hybrid DFT (HSE06) run on pseudobrookite-type CoO5Ti2 (remark: without scattering by spins) finished: lattice thermal conductivity along a at 300 K by the Boltzmann equation in HSE06 = 8.93 W/(m K), lattice thermal conductivity along b at 300 K by the Boltzmann equation in HSE06 = 7.83 W/(m K), lattice thermal conductivity along c at 300 K by the Boltzmann equation in HSE06 = 7.68 W/(m K), mean lattice thermal conductivity with one isotope of each element at 300 K by the Boltzmann equation in HSE06 = 8.16 W/(m K), lattice thermal conductivity in its best direction at 300 K by the Boltzmann equation in HSE06 = 8.93 W/(m K); vs observed: thermal conductivity 3.045 W/(m K) (polycrystal, 295 K, transient plane source)
hybrid DFT (HSE06) run on La3O6Y (space group R-3) finished: lattice thermal conductivity along a at 300 K by the Boltzmann equation in HSE06 = 7.37 W/(m K), lattice thermal conductivity along b at 300 K by the Boltzmann equation in HSE06 = 7.37 W/(m K), lattice thermal conductivity along c at 300 K by the Boltzmann equation in HSE06 = 6.45 W/(m K), free path beyond which half of the heat is carried at 300 K by the Boltzmann equation in HSE06 = 90.2 nm, mean lattice thermal conductivity with one isotope of each element at 300 K by the Boltzmann equation in HSE06 = 7.07 W/(m K), share of the heat-carrying phonons' scattering that is by four-phonon collisions at 300 K by the Boltzmann equation in HSE06 = 2.9 %